Calculated properties

* V3Pd6Zn2Cd (Cmmm): SevenNet-0 (machine-learned potential) speed of sound (shear waves, polycrystal) 2.044 km s⁻¹, elastic Debye temperature θ<sub>D</sub> 277.9 K
* BiVO<sub>3</sub> (R3c): r2SCAN compression modulus 125 GPa; vs measured: BiVO3 (Pm-3m): bulk modulus 165 GPa (synchrotron powder XRD on decompression in a diamond anvil cell)
* C<sub>11</sub>H<sub>6</sub>N<sub>2</sub>O (P2<sub>1</sub>/c): r2SCAN+rVV10 CBM effective mass 4.00 m0
* Nb<sub>4</sub>Cr<sub>5</sub>MnFe<sub>2</sub> (Amm2): r2SCAN density of states at the Fermi energy 0.87 per eV per atom
* As<sub>2</sub>Te<sub>3</sub>(001) covered by Cr(110): r2SCAN+rVV10 shortest distance across the interface 2.51 angstrom, interface dipole potential 0.87 eV
* CaScIrO<sub>6</sub>(10-10) surface (P-31c), outermost layer Sc (out of ScIrO<sub>2</sub>), subsurface 2 O, IrO<sub>2</sub> (out of ScIrO<sub>2</sub>) and 2 O: r2SCAN tensile surface stress τ averaged over in-plane directions 0.0 N/m
* LiAg<sub>2</sub>Cu<sub>2</sub> (Cmcm): r2SCAN density of states within about 0.4 eV of the Fermi energy 0.260 states/eV per atom, maximum phonon frequency at Γ (simulation cell) 348.7 cm⁻¹
* CdPb5O6, sheet, on the lattice of CdSn5O6: r2SCAN (remark: doubtful) E<sub>vac</sub> − E<sub>VBM</sub> 4.73 eV
* Ta<sub>2</sub>AgPt<sub>5</sub> (P4/mmm): SevenNet-0 (machine-learned potential) formation energy from the elements -0.56 eV atom⁻¹
* Mg<sub>2</sub>Au<sub>3</sub>Al<sub>2</sub> (C2/m): r2SCAN modulus of rigidity 23.5 GPa, elastic modulus 64.9 GPa, Poisson's ratio (μ) 0.38, volumetric mass density 9.09 g/cm³, hydrostatic bulk modulus 91.0 GPa, universal elastic anisotropy (A<sub>U</sub>) 2.3
* BiCrHfO<sub>6</sub> (P4<sub>2</sub>nm): HSE06 calculated band gap 2.46 eV
* SrLaMgTaO<sub>6</sub> (Pc): r2SCAN (remark: signs depend on the cell's orientation) electronic contribution to the Pockels coefficient r<sub>42</sub> -0.61 pm/V, electronic contribution to the Pockels coefficient r<sub>23</sub> -0.60 pm/V, electronic contribution to the Pockels coefficient r<sub>13</sub> 0.48 pm/V, electronic contribution to the Pockels coefficient r<sub>51</sub> 0.50 pm/V, electronic contribution to the Pockels coefficient r<sub>11</sub> -0.35 pm/V, electronic contribution to the Pockels coefficient r<sub>31</sub> 0.24 pm/V
* CsCuHfS<sub>3</sub>(101) surface (Pnma): r2SCAN surface energy σ 0.40 J m-2
* Hf<sub>6</sub>Zn<sub>6</sub>N (Fd-3m): r2SCAN ⟨q<sub>Bader</sub>⟩(Hf) 0.99 e, ⟨q<sub>Bader</sub>⟩(Zn) -0.67 e, ⟨q<sub>Bader</sub>⟩(N) -1.95 e
* Zn<sub>2</sub>SiTe<sub>4</sub> (I-4): HSE06 calculated band gap 1.61 eV
* InGa<sub>2</sub>P<sub>3</sub> (I-4m2), +1.2% (001) biaxial strain: PBEsol+D3 E<sub>strain</sub> 2.177 meV atom⁻¹, mean in-plane stress (negative in compression) 1.345 GPa
* TlCu(CO<sub>3</sub>)(OH) (P6<sub>3</sub>/m): r2SCAN+U calculated band gap 2.16 eV
* Ba<sub>2</sub>MgCrO<sub>6</sub> (Fm-3m): PBEsol (remark: doubtful) hole effective mass (harmonic mean over directions) 2.167 m0
* Ti<sub>3</sub>TaC (Pm-3m): SevenNet-l3i5 (machine-learned potential) minimum optical phonon frequency ω<sub>min</sub> at the Γ point (imaginary modes negative) 113.9 cm⁻¹
* β-Zr<sub>2</sub>N<sub>2</sub>S, hole carriers: HSE06 with spin–orbit coupling peak τ-scaled power factor σS²/τ at room temperature 2.8 ×10¹⁰ W/(m K² s), peak τ-scaled power factor σS²/τ at 600 K 6.9 ×10¹⁰ W/(m K² s)
* SrGaBi (Pnma): r2SCAN+rVV10 ⟨q<sub>Bader</sub>⟩(Sr) 1.39 e, ⟨q<sub>Bader</sub>⟩(Ga) -0.08 e, ⟨q<sub>Bader</sub>⟩(Bi) -1.31 e
* ScTiAu<sub>4</sub>Al<sub>2</sub> (P4/mmm): r2SCAN imaginary dielectric function ε<sub>2</sub> (interband only) at 3 eV 14, imaginary dielectric function ε<sub>2</sub> (interband only) at 5 eV 7.7
* Ag5Br5Cl2 (P-1): r2SCAN+rVV10 plasma frequency 1.64 eV, root mean square (RMS) electron velocity on the Fermi surface 2.63 ×10⁵ m/s, ρ·λ 54.8 ×10⁻¹⁶ Ω m², plasma frequency along the direction where it is lowest 0.36 eV, ω<sub>p</sub>,max 2.75 eV, ρλ along the most favorable axis 20.3 ×10⁻¹⁶ Ω m²
* AlGaN<sub>2</sub>(010) [wurtzite (10-10)] covered by Be(0001): r2SCAN+rVV10 (remark: this method failed a lab check: work of separation) work of separation (WoS) 1.95 J m-2